Computed values

1. HfVW2O10 [Cm, monoclinic]: PBEsol+DMFT Sommerfeld parameter γ 55.80 mJ/(mol K²)
2. B2 FeAl, +1.5% shear strain between [001] and [110]: PBEsol+DMFT Sommerfeld parameter γ 11.162 mJ/(mol K²)
3. Sr2RuAgN [P4/mmm, tetragonal]: PBEsol+DMFT Sommerfeld parameter γ 4.955 mJ/(mol K²)
4. Co2C [Pnnm, orthorhombic], -2.25% uniaxial strain along [100]: PBEsol+DMFT Sommerfeld parameter γ 9.141 mJ/(mol K²)
5. Cu2Pt2NiAl5 [Amm2, orthorhombic]: PBEsol+DMFT Sommerfeld parameter γ 6.42 mJ/(mol K²)
6. AuPd2Sn [P3m1, trigonal]: PBEsol+DMFT Sommerfeld parameter γ 3.284 mJ/(mol K²)
7. CrIr2, (001)-oriented film, about 8 Å thick ({0001} on the underlying hexagonal axes): PBEsol+DMFT Sommerfeld parameter γ 12.828 mJ/(mol K²)
8. ZrPtNi4 [F-43m], at 7.5 GPa: PBEsol+DMFT Sommerfeld parameter γ 21.354 mJ/(mol K²)
9. LaFeGe3 [I4mm, tetragonal]: PBEsol+DMFT Sommerfeld parameter γ 6.400 mJ/(mol K²)
10. Ba2NiPd3P8 [P-4m2, tetragonal]: PBEsol+DMFT Sommerfeld parameter γ 9.24 mJ/(mol K²)
11. HfZr3Mo2Si4 [Amm2, orthorhombic], +1% biaxial strain in the (001) plane: PBEsol+DMFT Sommerfeld parameter γ 8.31 mJ/(mol K²)
12. ScHf2TiC4 [P2/m, monoclinic]: PBEsol+DMFT Sommerfeld parameter γ 5.416 mJ/(mol K²)
13. La2NiCuGe2 [P-6m2, hexagonal]: PBEsol+DMFT Sommerfeld parameter γ 6.342 mJ/(mol K²)
14. Ca2VRh3 [R-3m, rhombohedral]: PBEsol+DMFT Sommerfeld parameter γ 13.266 mJ/(mol K²)
15. NiSi [Pmmn, orthorhombic]: PBEsol+DMFT Sommerfeld parameter γ 1.340 mJ/(mol K²); vs lab value: NiSi (Pnma): Sommerfeld coefficient 1.73 mJ/(mol K²)
16. Mn2C [I4/mcm], on the lattice of Mn2B: PBEsol+DMFT Sommerfeld parameter γ 18.801 mJ/(mol K²)